When ScAu2Ga7 (I4/mmm) is calculated with r²SCAN, the formation energy is -0.30 eV/atom. When Ga2Sb2S3Te3 (R-3m) is calculated with HSE06+D3(BJ), the formation energy is -0.32 eV/atom. When La2Co12Si7 (P-6) is calculated with r²SCAN, the formation energy is -0.38 eV/atom. We ran r²SCAN+rVV10 on NaPbInCl6 (P-31c) and found that its formation energy is -1.59 eV/atom. We ran r²SCAN on LaCu2Ge2 (I4/mmm) and found that its formation energy is -0.61 eV/atom. We ran r²SCAN on Mn2GaV2Se8 (Imm2) and found that its formation energy is -0.83 eV/atom. We ran GGA-PBEsol on rhombohedral BTO and found that its formation energy is -3.19 eV/atom. Measurements on BaTiO3 (tetragonal, P4mm) find a formation enthalpy of -1641 kJ/mol. We ran r²SCAN+U on Mn3O2F6 (P-1) and found that its formation energy is -2.45 eV/atom. We ran r²SCAN+U on MnFe3(PO4)4 (Pc) and found that its formation energy is -2.23 eV/atom. When MgZn2Se3 (I-4m2) is calculated with LDA (remark: doubtful: it includes the strain energy of another functional's geometry), the formation energy is -0.83 eV/atom. When CON6 (Pnma) is calculated with r²SCAN+rVV10, the formation energy is 0.31 eV/atom. We ran r²SCAN+rVV10 on BaYS2 (R-3m) and found that its formation energy is -2.37 eV/atom. We ran r²SCAN on ZrCu2Zn (Fm-3m) and found that its formation energy is -0.25 eV/atom. We ran r²SCAN+U on Co2Mn4O11 (C2/c) and found that its formation energy is -1.61 eV/atom. We ran r²SCAN+rVV10 on ordered ReTe1.5S0.5 (P-1) and found that its formation energy is -0.27 eV/atom. When TiPt3S3Te4Se (Cm) is calculated with r²SCAN+D3(BJ), the formation energy is -0.59 eV/atom. When HgZrSe2 (R-3m) is calculated with r²SCAN+rVV10, the formation energy is -1.14 eV/atom. When WSeTe (P63mc) is calculated with rev-vdW-DF2, the formation energy is -0.28 eV/atom. We ran r²SCAN on CaAg2Al2 (P4/nmm) and found that its formation energy is -0.25 eV/atom. When YFeSn2 (P-1) is calculated with r²SCAN, the formation energy is -0.25 eV/atom. When β-disodium disulfide (P63/mmc) is calculated with HSE, the formation energy is -0.92 eV/atom. Experiment gives it a formation enthalpy of -398 kJ/mol, or -1.03 eV/atom (powder, 298.15 K, experimental value quoted from the National Bureau of Standards tables). We ran r²SCAN+rVV10 on Bi2FeO6 (P321) and found that its formation energy is -1.26 eV/atom. We ran r²SCAN+rVV10 on Na2LaYTe4 (P2/m) and found that its formation energy is -1.60 eV/atom. We ran r²SCAN on W3C2 (Cmcm) and found that its formation energy is 0.10 eV/atom.